| crystal | space group | theory | remark | ΔH_f [eV per atom] | experiment |
|---|---|---|---|---|---|
| MgMnI4 | R-3m, #166 | r2SCAN+U+rVV10 | - | -1.0 | - |
| beta1-Cu3Al | Fm-3m | PET-OMat-S (machine-learned potential) | - | -0.2 | Cu3Al (phase not stated): formation enthalpy -16.8 kcal/mol (298 K) |
| Mg2PtAg | Cmmm, #65 | PET-MAD-S 1.6 (machine-learned potential) | - | -0.6 | - |
| Li2ScBiTe4 | P2/m | DFT-PBEsol | - | -0.8 | - |
| TaCoSi | P-42m | PET-OMat-S (machine-learned potential) | - | -0.3 | - |
| Fe4Zn5 | I4/mmm, #139 | DFT-r2SCAN | - | 0.0 | - |
| FeCo2Ga | Fm-3m | SCAN | doubtful: it includes the strain energy of another functional's geometry | -0.3 | formation enthalpy -103 kJ/mol (at 298 K, by direct synthesis calorimetry) |
| BaMn2P2 | I4/mmm | DFT-r2SCAN | - | -1.1 | - |
| YRhGe2 | Immm, #71 | DFT-r2SCAN | - | -0.9 | - |
| TaNiGa | F-43m, #216 | DFT (LDA) | doubtful: it includes the strain energy of another functional's geometry | -0.4 | - |
| Hf4Ni4BiSb3 | Fmm2 | rVV10 | - | -0.4 | - |
| GeAs | R3m, #160 | r2SCAN+rVV10 | - | 0.0 | - |
| Zr4RuZn3 | P4/mmm | DFT-r2SCAN | - | -0.4 | - |
| SrNb2N4 | P21/m, #11 | DFT-HSE06 | - | -1.1 | - |
| Cs3Ca2Br7 | I4/mmm | r2SCAN+rVV10 | - | -2.2 | - |
| Mo3O5 | P21/c, #14 | r2SCAN+U | - | -1.9 | - |